Computed values

In the lab, Ga2S3 (Cc) shows a band gap of 3.2 eV.
Q: What does HSE06 give for gallium(III) sulfide (Ga$_2$S$_3$) (No. 14)?
A: The calculated minimum vertical gap between the valence and conduction bands is 3.47 eV.

Q: What does HSE06 give for Y$_2$TaReN$_6$ (No. 5)?
A: The calculated minimum vertical gap between the valence and conduction bands is 2.87 eV.

Q: What does HSEsol give for Cs$_2$AgCl$_4$ (No. 123)?
A: The calculated minimum vertical gap between the valence and conduction bands is 1.72 eV, the mass density is 3.27 g/cm^3 and the signed distance to the hull of all other phases (positive above) is 10 meV atom⁻¹.

In the lab, TiO2 (anatase, I41/amd) shows a smallest direct gap of 3.98 eV (experiment quoted from earlier work).
Task: estimate the r2SCAN result for baddeleyite-type TiO2 (P21/c).
Answer: calculated minimum vertical gap between the valence and conduction bands 2.77 eV

Task: estimate the HSE06 result for Sr$_2$PbO$_3$ (No. 5).
Answer: calculated minimum vertical gap between the valence and conduction bands 3.41 eV

Q: What does r2SCAN give for Cu$_2$ThO$_4$ (No. 88)?
A: The calculated minimum vertical gap between the valence and conduction bands is 1.21 eV.

Q: What does PBEsol give for Li$_4$(BH$_4$)Cl$_3$ (No. 9)?
A: The calculated minimum vertical gap between the valence and conduction bands is 6.13 eV.

Q: What does HSE06 give for Ca2BeSc2N4 (I4/mmm)?
A: The calculated minimum vertical gap between the valence and conduction bands is 1.34 eV.

Q: What does HSE06 give for half-Heusler LiInSn?
A: The calculated minimum vertical gap between the valence and conduction bands is 0.23 eV.

Q: What does HSE06 give for Ra3Ho4O9 (R32) (remark: 4f levels left out)?
A: The calculated minimum vertical gap between the valence and conduction bands is 4.42 eV.

Task: estimate the HSE06 result for RbLiSiF$_6$ (No. 216).
Answer: calculated minimum vertical gap between the valence and conduction bands 9.98 eV

Task: estimate the HSE06 result for ordered TlAgTe$_{0.5}$S$_{0.5}$ (No. 11).
Answer: calculated minimum vertical gap between the valence and conduction bands 1.31 eV

Q: What does HSE06 give for BiCdO$_2$Cl (No. 11)?
A: The calculated minimum vertical gap between the valence and conduction bands is 4.29 eV, the calculated band gap with SOC is 3.87 eV, the mass density is 6.60 g/cm^3 and the signed distance to the hull of all other phases (positive above) is -49 meV atom⁻¹.

Q: What does r²SCAN+rVV10 give for CaBiO$_2$I (No. 63)?
A: The calculated minimum vertical gap between the valence and conduction bands is 3.66 eV.

Task: estimate the HSEsol result for Au$_3$InCl$_6$ (No. 148).
Answer: calculated minimum vertical gap between the valence and conduction bands 2.77 eV, mass density 6.06 g/cm^3 and signed distance to the hull of all other phases (positive above) 16 meV atom⁻¹

Q: What does r2SCAN give for Cs2Fe2O3Se (R32)?
A: The calculated minimum vertical gap between the valence and conduction bands is 2.41 eV.

Q: What does r²SCAN+rVV10 give for rubidium oxide (Rb$_2$O) (No. 14)?
A: The calculated minimum vertical gap between the valence and conduction bands is 1.60 eV.

Task: estimate the HSE06 result for lanthanum tantalate (LaTaO$_4$) (No. 36).
Answer: calculated minimum vertical gap between the valence and conduction bands 5.02 eV

Task: estimate the r²SCANh result for Li2ZnCl4 (I-4).
Answer: calculated minimum vertical gap between the valence and conduction bands 6.25 eV, mass density 2.30 g/cm^3 and signed distance to the hull of all other phases (positive above) 8 meV atom⁻¹

Q: What does r²SCAN+U+rVV10 give for LiVCl$_3$ (No. 162)?
A: The calculated minimum vertical gap between the valence and conduction bands is 3.24 eV.

In experiments on CaTiO3 (orthorhombic perovskite, Pnma), the smallest direct gap is 3.5 eV (Gamma-Gamma, approximate).
Task: estimate the HSE06 result for calcium titanate (CaTiO$_3$) (No. 161).
Answer: calculated minimum vertical gap between the valence and conduction bands 4.48 eV

Q: What does HSE06 give for SrCuTeF (P4/nmm)?
A: The calculated minimum vertical gap between the valence and conduction bands is 2.60 eV, the mass density is 5.89 g/cm^3 and the signed distance to the hull of all other phases (positive above) is -15 meV atom⁻¹.

Task: estimate the HSE06 result for TlY$_2$O$_3$Cl$_3$ (No. 164).
Answer: calculated minimum vertical gap between the valence and conduction bands 2.33 eV

Q: What does r²SCAN+U+rVV10 give for BaCrO$_2$ (No. 63)?
A: The calculated minimum vertical gap between the valence and conduction bands is 1.79 eV.